Calculated properties

crystal, space group, system, measured, functional, remark, computed band gap [eV]
GaMo4S8, F-43m, -, -, BLYP, -, 0.00
wurtzite cadmium selenide, -, -, band gap = 1.75 eV (n-type), DFT-PBEsol, -, 0.54
Bi2MoO6 (bismuth molybdenum oxide), #136, -, "Bi2MoO6 (γ, Pca21): optical gap = 2.84 eV (powder, direct-gap Kubelka-Munk plot, 16 nm crystallites, diffuse reflectance)", DFT-r2SCAN, -, 1.05
FrTbCdSe3 (francium terbium cadmium selenide), #63, -, -, DFT-HSE06, 4f levels left out, 2.95
Cs3Tl3CaCl8, R-3m, -, -, DFT-HSE06, -, 4.71
Sr2Si3O8, #4, -, -, DFT-HSE06, -, 6.21
Li2O (lithium oxide), #62, -1.2% biaxial strain parallel to (001), unstrained Li2O (Fm-3m): optical gap = 6.6 eV (optical absorption), DFT-HSE06, -, 7.67
CuInSeS, #5, "P1 chemical order, 50% hetero-pairs", "CuInSeS (alloy, I-42d): band gap = 1.2 eV", DFT-PBEsol, -, 0.00
AgCuS (silver copper sulfide), #194, at the lattice parameters of NaCuS, "unstrained AgCuS (room-temperature orthorhombic (beta), Cmc21): band gap = 1.25 eV (powder, 300 K, diffuse reflectance)", HSE03, -, 0.00
CuZnHgBTe4, I-4, -, -, DFT-HSE06, -, 1.11
Ce2GeNbN5, #36, -, -, DFT-HSE06, -, 0.00
C16H22N2O5, #1, -, -, DFT-HSE06, -, 4.15
ZrPd5Si (zirconium palladium silicide), #123, -, -, DFT-HSE06, -, 0.00
LiRaVF6 (lithium radium vanadium fluoride), #5, -, -, DFT-HSE06, -, 3.74
Ca2V2N3, C2/m, on the lattice of Ca2Fe2N3, -, DFT-PBEsol, -, 0.00
Bi4Ge3O12 (bismuth germanate), #220, single point on the r2SCAN geometry, "band gap = 4.1 eV (eulytite, 298 K, approximate)", G₀W₀@HSE06, -, 5.99
InGaSc4N6 (indium gallium scandium nitride), #8, -, -, vdW-DF-cx, -, 1.52
Heusler NbNi2Sn, -, -, "band gap = 0 eV (Heusler, a metal, no gap)", DFT-HSE06, -, 0.00
intermetallic Zr4Pd5In, #123, uniaxial [110] strain of -1%, -, DFT-HSE06, -, 0.00
C18H20CoN4O6, #2, -, -, r2SCAN+rVV10, -, 1.72
LaAlTe2 (lanthanum aluminum telluride), #6, -, -, TPSSh, -, 0.78
ZnAl2S4 (zinc thioaluminate), #82, -, ZnAl2S4 (layered hexagonal): band gap = 4.36 eV, G0W0 with spin-orbit coupling, -, 4.96
CuReO4, I41cd, -, -, DFT-HSE06, -, 2.67
MnPdPt2O6 (manganese palladium platinum oxide), #65, -, -, DFT-HSE06, not the ground state; doubtful, 1.57